Simulation summary

orthorhombic AgCNS, -3% (001) biaxial strain / DFT-HSE06 / calculated lowest direct bandgap: 3.433 eV
orthorhombic BaSnO$_3$ (space group Pnma, orthorhombic) / DFT-PBEsol / static dielectric constant κ: 13; vs expt.: BaSnO3 (perovskite, Pm-3m): static permittivity = 20 (ceramic)
trigonal Tl$_2$Bi$_2$SnS$_6$ (space group P$\bar{3}$1m, trigonal) / r2SCAN+rVV10 shifted to the HSE06 gap / calculated absorption onset energy minus bandgap: 1.16 eV / direct-transition absorption onset at α = 10 × 10⁴ cm⁻¹: 2.09 eV / optical absorption coefficient for vertical transitions at a wavelength of 589 nm: 11 per μm / ideal solar conversion efficiency of a 0.5 micron thick PV cell without phonon-assisted absorption: 5.2 %
tetragonal TaNbAl$_6$ (space group P4/mmm, tetragonal) / DFT-r2SCAN / absorptive part of the interband relative permittivity at 0.5 eV: 7.9 / absorptive part of the interband relative permittivity at 0.75 eV: 11 / absorptive part of the interband relative permittivity at 1 eV: 12 / absorptive part of the interband relative permittivity at 1.25 eV: 13 / absorptive part of the interband relative permittivity at 1.5 eV: 15 / absorptive part of the interband relative permittivity at 2 eV: 31
hexagonal Mg$_3$RuPd$_2$In$_3$ (space group P$\bar{6}$2m, hexagonal) / DFT-r2SCAN / L*: 81 / CIELAB a*: 2 / b* value: 1 / C*$_{ab}$: 2
rhombohedral Y$_2$Ir$_3$Al (space group R$\bar{3}$m, rhombohedral) / DFT-r2SCAN / orbital-resolved DOS at E$_F$ for Y 4d (eV⁻¹ per Y atom): 0.39 / orbital-resolved DOS at E$_F$ for Ir 5d (eV⁻¹ per Ir atom): 0.41 / orbital-resolved DOS at E$_F$ for Al 3p (eV⁻¹ per Al atom): 0.24
tetragonal Y$_2$In$_9$Sn (space group P4/mmm, tetragonal) / DFT-r2SCAN / N(E$_F$): 0.46 per eV per atom
tetragonal MgPt$_4$Ga (space group I4/mmm, tetragonal) / DFT-r2SCAN / E$_f$: -0.6 eV atom⁻¹
orthorhombic LiTiF$_4$ (space group Cmmm, orthorhombic) / r2SCAN+U / magnetization M: 0.0 Bohr magnetons per atom
tetragonal BaSrIn$_2$ (space group P4/mmm, tetragonal) / DFT-r2SCAN / single-crystal elastic constant C11: 39.0 GPa / single-crystal elastic constant C12: 22.7 GPa / single-crystal elastic constant C13: 20.9 GPa / single-crystal elastic constant C33: 47.0 GPa / single-crystal elastic constant C44: 24.9 GPa / single-crystal elastic constant C66: 29.3 GPa
Sr2ErRuO6 (space group P21/c) / DFT-r2SCAN / density-of-states mass of conduction electrons: 1.9 m_e / conduction-band effective DOS at 300 K: 6.6e+19 per cm³ / gap to the next-higher conduction band in the same spin channel: 0.37 eV / hole eff. mass: 3.4 m_e / valence-band density-of-states effective mass: 4.9 m_e / valence-band effective DOS at 300 K: 2.7e+20 per cm³
Zr2VPt (space group P4/mmm) / DFT-r2SCAN / maximum spin moment within an atomic sphere: 1.88 μ_B
NiTe2 (space group Pa-3) / DFT-r2SCAN / rate of change of the top mode's frequency with pressure: 6.2 cm-1/GPa / −∂ln ν/∂ln V for the topmost phonon mode: 1.75 / minimum mode Grüneisen parameter for frequencies at or above 50 cm-1: -1.9 / bulk modulus of elasticity: 50 GPa; vs expt.: NiTe2 (P-3m1): bulk modulus = 53.3 GPa (synchrotron powder XRD at room temperature)
orthorhombic Ti$_3$Ag$_2$In$_3$ (space group Immm, orthorhombic) / DFT-r2SCAN / G: 46.1 GPa / Young's modulus: 120 GPa / Poisson's ratio ν: 0.30 / density: 7.84 g/cm³ / bulk modulus under hydrostatic loading: 99.2 GPa / universal anisotropy: 1.4
orthorhombic Y$_5$Al$_2$O$_2$ (space group Imma, orthorhombic) / isotropic Eliashberg theory in r2SCAN / T$_c$ (iso. Eliashberg, r2SCAN, incl. any SOC correction): 0.5 K
tetragonal Mg$_2$Pd$_3$Cu (space group P4/mmm, tetragonal) / DFT-r2SCAN / orbital-resolved DOS at E$_F$ for Pd 4d (eV⁻¹ per Pd atom): 0.16 / orbital-resolved DOS at E$_F$ for Cu 3d (eV⁻¹ per Cu atom): 0.11
orthorhombic Ti$_6$VRh$_5$ (space group Cmmm, orthorhombic) / DFT-r2SCAN / L*: 81 / CIELAB a*: 1 / b* value: 12 / C*$_{ab}$: 12
orthorhombic BaSrSn (space group Pnma, orthorhombic) / r2SCAN shifted to the HSE06 gap / n(0): 3.78 / ε$_∞$: 14.3 / real part of the complex refractive index at 589 nm: 3.58 / birefringence in the long-wavelength limit: 0.186 / birefringence Δn at 589 nm: 1.032 / direct-transition absorption onset at α = 1 × 10⁴ cm⁻¹: 0.48 eV
trigonal SrSn(PO$_4$)$_2$ (space group P$\bar{3}$, trigonal) / DFT-r2SCAN / effective mass of conduction electrons within the a–b plane: 0.65 m_e / effective mass of electrons along the crystallographic c axis: 0.62 m_e
monoclinic La$_3$GaC (space group C2/m, monoclinic) / DFT-r2SCAN / magnetization M: 0.1 Bohr magnetons per atom
Bi2O2Se (space group I4/mmm) / DFT-r2SCAN / average phonon frequency of the Bi atoms: 89 1/cm / average phonon frequency of the O atoms: 359 1/cm / average phonon frequency of the Se atoms: 94 1/cm
orthorhombic (ClOF$_2$)(PF$_6$) (space group Pna2$_1$, orthorhombic) / r2SCAN+rVV10 / E$_f$: -1.9 eV atom⁻¹
triclinic SrCaAl$_2$Si$_2$N$_6$ (space group P1, triclinic) / DFT-r2SCAN / V$_{zz}$(Sr): -4.80 ×10²¹ V/m² / electric field gradient asymmetry η at the strontium nucleus: 0.52 / magnitude of e²qQ/h at the Sr site: 35.4 MHz / highest pure quadrupole resonance frequency of strontium: 5.76 MHz / V$_{zz}$(Ca): 2.33 ×10²¹ V/m² / electric field gradient asymmetry η at the calcium nucleus: 0.03
ZrTi2ZnN (space group P4/mmm) / DFT-r2SCAN / mean Bader atomic volume of zirconium: 15.2 Å3 / mean Bader atomic volume of titanium: 12.3 Å3 / mean Bader atomic volume of zinc: 23.1 Å3 / mean Bader atomic volume of nitrogen: 12.0 Å3
cubic HfO$_2$(111)/MgO(100) heterointerface / r2SCAN+rVV10 with HSE06 band edges / hole barrier from HfO$_2$ into MgO: -0.775 eV / electron barrier from MgO into HfO$_2$: -2.04 eV
rhombohedral RbScIn$_2$Br$_6$ (space group R$\bar{3}$, rhombohedral) / r2SCAN+rVV10 / magnitude of e²qQ/h at the Sc site: 0.616 MHz / highest pure quadrupole resonance frequency of scandium: 0.132 MHz / V$_{zz}$(In): -3.11 ×10²¹ V/m² / electric field gradient asymmetry η at the indium nucleus: 0.00 / magnitude of e²qQ/h at the In site: 58.1 MHz / highest pure quadrupole resonance frequency of indium: 9.68 MHz
SrIrPdGa2 (space group P4/nmm) / DFT-r2SCAN / gallium 4p occupation number per atom: 2.2 / mean energy of the filled gallium 4p states measured from the Fermi level: -3.12 eV
trigonal ScGaAl$_2$N$_4$ (space group P3m1, trigonal), at 6 GPa / HSE06+BSE / electron–hole binding energy of the lowest direct excitonic state: 0.356 eV / energy of the lowest optically active exciton: 3.933 eV / refractive index at 589 nm including excitonic effects: 2.406
hexagonal Sm$_3$TiSb$_5$ (space group P6$_3$/mcm, hexagonal) / r2SCAN+rVV10 / G: 38.2 GPa / Young's modulus: 97.5 GPa / Poisson's ratio ν: 0.28 / density: 7.92 g/cm³ / bulk modulus under hydrostatic loading: 72.8 GPa / universal anisotropy: 0.11
monoclinic LaEuI$_4$ (space group C2/c, monoclinic), for T = 600 K / r2SCAN+rVV10 / frequency below which phonons contribute 50% of κ$_L$ in 100 nm grains: 29 1/cm / frequency below which phonons contribute 90% of κ$_L$ in 100 nm grains: 83 1/cm
amorphous Ti37La36Hf27 oxide / r2SCAN+rVV10 (remark: a learned potential made the glass) / 300 K min. thermal conductivity (Cahill-Pohl): 0.89 W/(m·K) / κ$_{min}$ (Cahill-Pohl, high-T limit): 0.99 W/(m·K) / longitudinal speed of sound: 4.98 km s⁻¹ / v$_T$: 2.55 km s⁻¹
CsCl-type RuAl, Ti$_{Ru}$ defect, 1 of 16 replaced / DFT-HSE06 / N(E) within ~0.4 eV of E$_F$: 0.471 states/eV per atom